Simulation summary

CaPb2Br6 in R-3m, no. 166 by rVV10 (remark: without LO-TO splitting) => top zone-centre optical mode 214 cm-1
ScZr3N in Pm-3m by r2SCAN meta-GGA => small-sphere absorption in water over the 400–700 nm range 14 μm²/μm³, small-sphere absorption in water over the 700–1350 nm range 6.9 μm²/μm³
MgZnO2 in P-4m2 by HSE06 hybrid DFT => cell volume per atom 11.9 Å^3/atom
PrRu2Ge2 in I4/mmm, no. 139 by r2SCAN meta-GGA => shear modulus 70.4 GPa, Young's modulus 179 GPa, Poisson ratio 0.27, volumetric mass density 8.77 g cm⁻³, bulk modulus under hydrostatic loading 130 GPa, universal anisotropy index A^U 0.14
Hf2Pt3Ag in P4mm, no. 99 by r2SCAN meta-GGA => DOS at the Fermi level 0.28 per eV per atom
SrSn2As2(0001) on NiAl(110) by r2SCAN+rVV10 => separation work 1.05 J/m^2, d_min (film–substrate) 2.54 Å, contact potential across the interface -1.24 eV
ScNi2P2 in I4/mmm, no. 139 by r2SCAN meta-GGA => imaginary part of the interband dielectric function at 3 eV 12, imaginary part of the interband dielectric function at 5 eV 7.7
MgBi2 in C2/m, no. 12 by r2SCAN+rVV10 => imaginary part of the interband dielectric function at 3 eV 15, imaginary part of the interband dielectric function at 5 eV 5.7
KLi2AsSe4 in I-42m, no. 121, V_Se center by HSE06 hybrid DFT (remark: further charges may be stable) => transition level ε(+/0) measured from the VBM 0.42 eV, transition level ε(+/0) measured down from the CBM 1.38 eV
AgCu2TaS4 in P-42m, no. 111 by r2SCAN + spin-orbit coupling => 900 K thermoelectric power (TEP) without doping 235 μV K⁻¹
In4AlGaP2As4 in Cm, no. 8 by r2SCAN meta-GGA => lowest zone-centre optic mode frequency (negative when imaginary) 46.26 cm-1
BiSb2 in Cm, no. 8 by r2SCAN+rVV10 => occupation n_6s per Bi atom 1.9, bismuth 6s band centre (filled states only, Fermi level at zero) -11.18 eV, occupation n_6p per Bi atom 3.0, bismuth 6p band centre (filled states only, Fermi level at zero) -3.26 eV, occupation n_5s per Sb atom 1.8, antimony 5s band centre (filled states only, Fermi level at zero) -9.31 eV
CoC2N2S2 in C2/m, no. 12, at 2 GPa by PBE0 (remark: doubtful: the run may have ended in a false, metastable or unconverged electronic or spin state) => magnetic moment 0.14 μB/atom
Hf3TiAl8 in R3m by r2SCAN meta-GGA => shear modulus 106 GPa, Young's modulus 249 GPa, Poisson ratio 0.17, volumetric mass density 6.58 g cm⁻³, bulk modulus under hydrostatic loading 126 GPa, universal anisotropy index A^U 0.02
Ti4O5 in I4/m, no. 87 by r2SCAN+U => E_above_hull 10 meV per atom, volumetric mass density 4.74 g cm⁻³
ScIn3O6 in R3, no. 146 by r2SCAN+rVV10 (remark: doubtful) => direction-averaged hole mass mh (harmonic mean) 2.015 m_0
W2Mo2S5Te3 in P3m1, Sb substituting for Te (site 3 of 3), 1 in 9 by rev-vdW-DF2 (remark: doubtful) => M_tot per cell 0.429 μB, largest on-site spin moment 0.071 μB
CuGa2AsTe2 in I-4m2 by r2SCAN+rVV10 and r2SCAN => strongest infrared line wavenumber 244 cm-1, band strength A of the most intense IR absorption 389 km/mol, total infrared absorption intensity 802 km/mol, frequency of the highest polar LO mode 262 cm-1
TlAgMgF6 in P4_2nm, no. 102 by r2SCAN meta-GGA => Vzz at the Tl nucleus 6.46 ×10²¹ V/m², quadrupole asymmetry parameter for thallium 0.39, Vzz at the Ag nucleus -3.09 ×10²¹ V/m², quadrupole asymmetry parameter for silver 0.70, Vzz at the Mg nucleus 0.37 ×10²¹ V/m², quadrupole asymmetry parameter for magnesium 0.34
CsHg2InTe4 in I222 by r2SCAN meta-GGA => cell volume per atom 41.9 Å^3/atom
tetragonal GeO2(100) on InTaO4(010) by r2SCAN+rVV10 => separation work 0.32 J/m^2, d_min (film–substrate) 2.53 Å, dipole-induced potential shift at the interface -0.27 eV
Mg7Ga5Sn in Imm2, no. 44 by r2SCAN meta-GGA => ρλ figure of merit along the worst transport axis 20.2 ×10⁻¹⁶ Ω m²
Ba3CaSb2O9 in P-3m1 by r2SCAN meta-GGA => frequency of the highest polar LO mode 762 cm-1
LaRuGa2 in P2_1/m, no. 11 by r2SCAN meta-GGA => bare plasma frequency ωpl 2.94 eV, Fermi velocity vF (rms) 4.02 ×10⁵ m/s, resistivity–mean free path product (ρλ) 24.5 ×10⁻¹⁶ Ω m², smallest intraband plasma frequency 2.72 eV, largest principal value of ωp 3.05 eV, product of resistivity and electron mean free path along the most favourable axis 23.9 ×10⁻¹⁶ Ω m²
TaAgCo2 in P4/mmm, no. 123 by HSE06 hybrid DFT => computed E_gap 0.00 eV
bismuth nickelate in R3, no. 146 by r2SCAN+U => magnetic moment 0.00 μB/atom
La2Ni4ZnGe3 in P-4m2, no. 115 by r2SCAN meta-GGA => Ni–Ge nearest-neighbor distance 2.42 Å, Ni–Zn nearest-neighbor distance 2.43 Å, La–Ni nearest-neighbor distance 3.18 Å
Ta2CoRu5 in I4/mmm, no. 139, at 3 GPa by PBEsol+DMFT => max. long-lived d moment (PM state) 0.320 μB, largest instantaneous d-shell magnetic moment 1.539 μB, quasiparticle mass enhancement 1.272
NiS(11-20) on BaTe3(100) by r2SCAN+rVV10 (remark: this method failed a lab check: work of separation) => separation work 0.546 J/m^2
AgNiFeSnO5 in Pmn2_1, no. 31 by r2SCAN+U => largest local moment 3.72 μB, saturation magnetisation μ_0M_s 0.00 T, energy gain of the FM state over the most stable alternative spin configuration -152 meV per magnetic atom
MnGa4 in Im-3m by DFT (PBEsol) (remark: not the ground state) => DOS near EF (about ±0.2 eV) 0.445 states/eV per atom, spin polarisation near the Fermi level 45.06 %, largest on-site spin moment 0.576 μB; vs observed: ordered moment = 0.8 μB (for Mn, at 1.5 K, by neutron powder diffraction, on a polycrystal)
MgNi3C in Pm-3m by r2SCAN meta-GGA => cell volume per atom 10.8 Å^3/atom